Calculated properties

Ba2LaSnSe5 in Cmc21 / r2SCAN+rVV10 / E_form: -1.84 eV per atom
Ca2GaSnN3 in Pnma / HSE06 / magnetic moment: 0.00 μB/atom
Ca1 Ga4 O7 in Pmn21 / r²SCAN / electronic dielectric constant: 3.09 / vibrational part of the static dielectric constant: 9.47 / refractive index: 1.76 / Δn: 0.015 / sub-bandgap reflectance: 0.076 / αe: 16.7 Å³ per formula unit
Ni2 Sc1 Si1 in P63/mmc / r²SCAN / interband imaginary permittivity ε″ at 0.5 eV: 22 / interband imaginary permittivity ε″ at 0.75 eV: 36 / interband imaginary permittivity ε″ at 1 eV: 39 / interband imaginary permittivity ε″ at 1.25 eV: 20 / interband imaginary permittivity ε″ at 1.5 eV: 14 / interband imaginary permittivity ε″ at 2 eV: 11
C19H13BrO3S in P-1, vacancy on the Br sublattice / r2SCAN+rVV10 with HSE06 band edges / number of unpaired electrons per defect of charge 0: 1 / number of unpaired electrons per defect of charge -1: 0.00
MgTaRhIr in F-43m / r²SCAN / Fermi-level density of states g(EF) in the presence of SOC: 0.73 per eV per atom / atomisation energy per atom including spin-orbit effects: 5.86 eV per atom
MgHfPd2Bi2 in I-42d, holes / r2SCAN + spin-orbit coupling (remark: The undoped crystal's own electrons and holes change the coefficient by 10 μV/K or more up to 10¹⁹ per cm³ at 300 K, up to 10²⁰ at 600 K and up to 10²⁰ at 900 K, and the second set's often at heavier doping and lower temperature too. Those values hang on the overlap, and on giving electrons and holes the same relaxation time. HSE06 gives these bands no gap) / Seebeck coefficient (1e+18 cm⁻³ doping, 900 K): 22 uV/K / Seebeck coefficient (1e+19 cm⁻³ doping, 900 K): 29 uV/K / Seebeck coefficient (1e+20 cm⁻³ doping, 900 K): 88 uV/K / Seebeck coefficient (1e+21 cm⁻³ doping, 900 K): 95 uV/K
Ru(0001) on TiAl-ended Ti3AlN(111) (antiperovskite structure) / r2SCAN+rVV10 (remark: this method failed its lab check) / interface separation energy: 5.86 J m⁻² / work of adhesion Wad (at most 2γ_metal): 5.86 J m⁻² / Young contact angle θY: 36 deg
beta-brass (CuZn) in Pm-3m / r²SCAN (remark: metallic, and in good metals electrons carry most of the heat) / κe (Wiedemann–Franz, 300 K): 190 W m-1 K-1 / Pugh ratio (K/G): 3.39 / compressional wave velocity: 4.69 km/s / vt: 2.16 km/s / Debye sound velocity vD: 2.43 km/s / Debye temperature (ΘD): 313 K / minimum lattice thermal conductivity: 0.93 W m-1 K-1 [experimental value: Debye temperature = 252 K (β' (CsCl type), Debye model fit to second-order Doppler shift, Mössbauer second-order Doppler shift)]
Fe5Ni7 in C2/m / r²SCAN / ρ: 8.60 g/cm3 / energy relative to competing phases: 46 meV/atom / atomization energy per atom: 4.72 eV per atom / electronic DOS g(EF): 0.64 per eV per atom
γ-lithium metaborate / r²SCAN / E_form: -2.56 eV per atom [experimental value: LiBO2 (P21/c): formation enthalpy = -246.7 kcal/mol (298 K)]
corundum-type titanium sesquioxide, -1.5% uniaxial strain along [1-100] / r²SCAN / mean lateral strain ε_lat: 0.506 %
Co2Si–BeTe (001) interface / r2SCAN with HSE06 band edges (remark: this method failed a lab check: a barrier's change between two contacts on one III–V crystal; this method failed a lab check: a barrier's change between two nitrides or other such compounds on Si or Ge) / barrier height ΦBn: 2.16 eV / barrier height ΦBp: 0.248 eV
Bi1 S1 Sb1 Se2 in Cm / rev-vdW-DF2 / average distance from Se to its 3 nearest neighbors: 2.927 Å
Mg2 Pt1 Sr1 in Cmcm / r²SCAN / K0: 44 GPa
Ca1 Cs2 I6 Pu1 in Fm-3m / r2SCAN+rVV10 shifted to the HSE06 gap / RI (long-wavelength limit): 1.93 / electronic dielectric constant: 3.73 / refractive index at 589 nm: 1.91 / lowest photon energy with direct absorption coefficient α_dir ≥ 1 μm⁻¹: 1.67 eV / computed onset–gap separation (E_onset − E_gap): 0.05 eV / lowest photon energy with direct absorption coefficient α_dir ≥ 10 μm⁻¹: 5.77 eV
Ba2 Nb1 O7 Ta1 in Amm2, on the lattice of Sr2TaNbO7 / HSE06 / computed band-gap energy: 3.93 eV
Fm-3m Cu (100) on P4/nmm ZrSiSe (001) / r2SCAN+rVV10 / work of separation per unit area: 1.31 J m⁻² / shortest interatomic distance across the interface: 2.47 Å / V_CPD: -0.30 eV
Nb5MoBiSb in Pmm2 / r²SCAN / K0: 183 GPa
Ca2AgIrO6 in P1 / r²SCAN / EFG Vzz (Ag): -7.20 ×10²¹ V/m²
Ba2AgAu4Sb3 in P-4m2 / vdW-DF-cx / electronic DOS in a window of about ±0.2 eV centered on the Fermi energy: 0.286 states/eV per atom
In3 S4 in R-3m / r2SCAN+rVV10 / K0: 44 GPa
Ca3Ni4Al7 in C2/m / r²SCAN / mean Bader effective charge QB of Ca: 1.32 e / mean Bader effective charge QB of Ni: -2.36 e / mean Bader effective charge QB of Al: 0.78 e
chalcopyrite copper aluminum sulfide in I-42d, Si at the Al position / DD-RSH-CAM / charge-state transition level (1+/1-) referenced to the VBM: 3.03 eV / charge-state transition level (1+/1-) under the CBM: 0.91 eV
CuAl(SO4)2Cl·14H2O in P-1 / r2SCAN+U+rVV10 / cell volume per atom: 9.1 Å³/atom [experimental value: volume = 9.32 Å³/atom (diffraction)]
Al1 Cu1 Se4 Sn1 in I-4, interstitial H, in the growth that favours it most / r2SCAN+rVV10 with HSE06 band edges (remark: further charges may be stable) / energy of formation for net charge +1 with the electron chemical potential at the VBM: 0.66 eV / energy of formation for net charge 0 with the electron chemical potential at the VBM: 1.94 eV / energy of formation for net charge -1 with the electron chemical potential at the VBM: 3.04 eV
Ge1 Pa1 Tc1 in Pnma / r²SCAN / ρ: 11.58 g/cm3 / energy relative to competing phases: 4 meV/atom / atomization energy per atom: 6.08 eV per atom / electronic DOS g(EF): 0.30 per eV per atom
Co5 Ni3 in Cmmm / r²SCAN / DOS(EF): 0.85 per eV per atom
I1 P1 Pb1 Sr1 in Pmm2, on the lattice of SrPbPBr / HSE06 / computed minimum direct band gap: 1.559 eV / 50th-percentile optical transition energy: 4.378 eV
Ga1 Ni1 Ru2 Sc4 in R-3m / r²SCAN / electronic DOS in a window of about ±0.2 eV centered on the Fermi energy: 0.444 states/eV per atom
Cu1 O11 V4(010) slab in Cm, outermost layer Cu1 O11 V4, subsurface Cu1 O11 V4 / r²SCAN / γ_surf: 0.62 J m⁻²
Au1 O1 Sb1 Se1 in P21 / r²SCAN / energy above hull (E_hull): 104 meV/atom / atomization energy per atom: 3.41 eV per atom / ρ: 6.69 g/cm3 / E_form (SOC): -0.554 eV per atom